Simulation summary

Formula, Space group, Case, Functional, Remark, Volume per atom [Å^3/atom], lab value
KP3, P1, -, HSE06, -, 29.9, -
Cu2ZnGeTe4, I-4, -, r2SCAN+rVV10, -, 26.8, -
Mg2CuAl, P63/mmc, -, r²SCAN, -, 17.3, -
BaYZn, P4/mmm, -, r2SCAN+SOC, -, 33.4, -
calcium fluorotitanate, Fm-3m, -, r²SCAN, -, 17.6, CaTiF6 (R-3m): volume = 16.99 Å³/atom (diffraction)
zinc-blende indium mononitride, -, +2.4% uniaxial strain along [111], r2SCAN+D4, -, 15.7, unstrained InN (P63mc): volume = 15.39 Å³/atom (diffraction)
NiPdCu3, P-1, -, r²SCAN, -, 12.0, -
CsTe2O6, R-3m, -, r²SCAN, -, 15.8, "volume = 15.55 Å³/atom (298 K, diffraction)"
Cd2ZrN2, P-3m1, -, HSE06, -, 14.8, -
6H-BaRuO3, P63/mmc, -, r²SCAN, -, 13.4, BaRuO3 (R-3m): volume = 13.78 Å³/atom (diffraction)
ScPuO3, Pnma, -, r²SCAN, -, 12.9, -
B20 CoSi, P213, -, r²SCAN, -, 10.5, -
BaBiZnF7, P21/c, -, r²SCAN, -, 14.8, -
Sr3Zn2In, P4/mmm, -, r²SCAN, -, 30.7, -
wurtsalt ZnZrN2, -, -, HSE06, -, 12.2, -
CaBa3, Fm-3m, -, MS-B86bl, -, 61.0, -
SrMn2Sb2, P-3m1, +2% biaxial strain in the (0001) plane, HSE06, not the ground state; doubtful: it relaxed to a cell whose proportions differ from the given one's by over 8%, 30.4, -
K4NpPu3S8, R-3m, -, r2SCAN+rVV10, -, 26.9, -
RbCuHF6, P1, -, r²SCAN, -, 14.5, -
Ge2Pb5C, Pmm2, -, r²SCAN, -, 27.6, -
La3CoIn, P1, -, r²SCAN, -, 28.9, -
AuZn3, I4/mmm, -, PET-OMat-S (machine-learned potential), -, 15.5, AuZn3 (Pm-3n): volume = 15.43 Å³/atom (diffraction)
KHSe, R3m, -, PBEsol, -, 24.5, -
LaBiSb, Cmcm, -, r2SCAN+rVV10, -, 30.6, -
HgMg3Se3Te, P3m1, -, r2SCAN+D3(BJ)-ATM, -, 28.2, -
Li4Ga3Si3O12Cl, P-43n, -, r²SCAN, -, 13.3, -
Co2NbSi, Pnma, -, r²SCAN, -, 12.5, -
MgAl2Se4, Ama2, -, r²SCAN, -, 25.5, -
HfNbO4, I-4m2, at 16 GPa, vdW-DF3-opt2, -, 12.0, -
CrXeF6, P21/c, -, r2SCAN+U+rVV10, -, 16.3, -
HfTaMo2C4, Cmmm, -, r2SCAN+SOC, -, 11.0, -
hafnium disilicide, P6222, -, r2SCAN+rVV10, -, 15.9, HfSi2 (Cmcm): volume = 16.23 Å³/atom (diffraction)